* O3-NaScO2, -1% equibiaxial strain in (0001): PBEsol lowest zone-center optical phonon frequency (negative if imaginary) 170.4 cm^-1, lattice thermal conductivity (κxx + κyy + κzz)/3 at room temperature 13.31 W m⁻¹ K⁻¹, κL perpendicular to c at room temperature 16.61 W m⁻¹ K⁻¹, orientation-averaged phonon thermal conductivity at room temperature for isotopically pure material 13.31 W m⁻¹ K⁻¹
* orthorhombic PbZn2S3 (#31): r2SCAN+rVV10 volumetric mass density 5.37 g cm⁻³, signed distance to the hull of all other phases (positive above) 58 meV atom⁻¹, atomization energy per atom 3.43 eV/atom
* antiperovskite Sr3NSb (Pm-3m): PBEsol atomic volume 27.0 Å³/atom
* tetragonal LaTiOsO6 (#84), transition: Néel: r2SCAN fit to orders, mean field T_N^MF (total-energy mapping) 402 K
* CdIBr (Pmn21): HSE06+D3 calculated band gap Eg 2.74 eV
* triclinic NbTeICl2 (#2): r2SCAN+D4 net magnetic moment μ 0.00 μB per atom
* orthorhombic Na2Li2Cu2Se3 (#71): HSE06 calculated Eg^dir 1.61 eV, volumetric mass density 4.22 g cm⁻³, signed distance to the hull of all other phases (positive above) 17 meV atom⁻¹
* beta-tantalum oxynitride: PBE volumetric mass density 10.75 g cm⁻³, signed distance to the hull of all other phases (positive above) -18 meV atom⁻¹, atomization energy per atom 7.42 eV/atom
* orthorhombic ScB2C2 (#55): r2SCAN atomic volume 9.2 Å³/atom
* tetragonal BAlP2 (#115): AM05 me* 0.35 m_e
* tetragonal silver perrhenate (#88): r2SCAN formation enthalpy -1.41 eV/atom [lab value: formation enthalpy -735.8 kJ/mol (evaluated thermochemical data)]
* NaHg2TiF6 (C2): r2SCAN+U net magnetic moment μ 0.00 μB per atom
* InAlSb2 (I-42d), +3% biaxial strain in the (001) plane: PBE+D4 lowest zone-center optical phonon frequency (negative if imaginary) 42.36 cm^-1
* trigonal GaAlN2 (#156), -1% equibiaxial strain in (11-20): SevenNet-0 (machine-learned potential) strain energy 2.404 meV atom⁻¹, mean in-plane stress σ∥ (positive = tensile) -3.452 GPa
* chalcopyrite GaAlAs2: HSE06 net magnetic moment μ 0.00 μB per atom
* monoclinic Cu2(CO3)Br2 (#5): r2SCAN+rVV10 maximum magnetic moment on an individual atom 0.58 μ_B, magnetisation μ0M 0.00 T, min(E_non-FM) − EFM -18 meV per magnetic atom
* CuCoO2 delafossite: r2SCAN volumetric mass density 6.56 g cm⁻³, signed distance to the hull of all other phases (positive above) -60 meV atom⁻¹, atomization energy per atom 4.69 eV/atom
* Ti5CuSb3 (P63/mcm): r2SCAN net magnetic moment μ 0.00 μB per atom
* TiCd (P4/nmm), +3% biaxial strain in the (001) plane: vdW-DF-C09 atomic volume 18.5 Å³/atom [lab value: unstrained TiCd (P4/nmm): volume 18.88 Å³/atom (diffraction)]
* cubic Ba3CdS4 (#217): PBE volumetric mass density 4.92 g cm⁻³, signed distance to the hull of all other phases (positive above) 139 meV atom⁻¹, atomization energy per atom 3.96 eV/atom
* ScSn4 (Cmmm): r2SCAN net magnetic moment μ 0.00 μB per atom
* monoclinic copper nickel tin sulfide (#5), double counting: fixed, kelvin: 600: PBEsol+DMFT at 600 K with a fixed double counting smaller of the magnetic-ion shares of the valence and conduction band edge states in DMFT, taken as 0 when no gap exists or a wide band sets it 0.0 %
* trigonal BaTe2O6 (#149): r2SCAN+rVV10 net magnetic moment μ 0.00 μB per atom
* NiAs-type SnCu: PBEsol (remark: doubtful) Fermi velocity averaged over the Fermi surface 9.088 10⁵ m/s